Calculated properties

Task: estimate the r²SCAN result for Si6TiVW in P2, no. 3.
Answer: EPC constant λ 0.400 and electron mean free path at 300 K 6.476 nm

Q: What does GGA-PBEsol give for NbZn in P21/m, no. 11 (lattice parameters set to MoZn values)?
A: The EPC constant λ is 0.440 and the electron mean free path at 300 K is 5.553 nm.

Task: estimate the GGA-PBEsol result for LuPd2Sn in Fm-3m.
Answer: EPC constant λ 0.781 and electron mean free path at 300 K 3.975 nm
As measured, LuPd2Sn (Fm-3m) has an electron–phonon coupling constant of 0.58 (polycrystal, by McMillan's formula, inverted McMillan formula from Tc and the Debye temperature).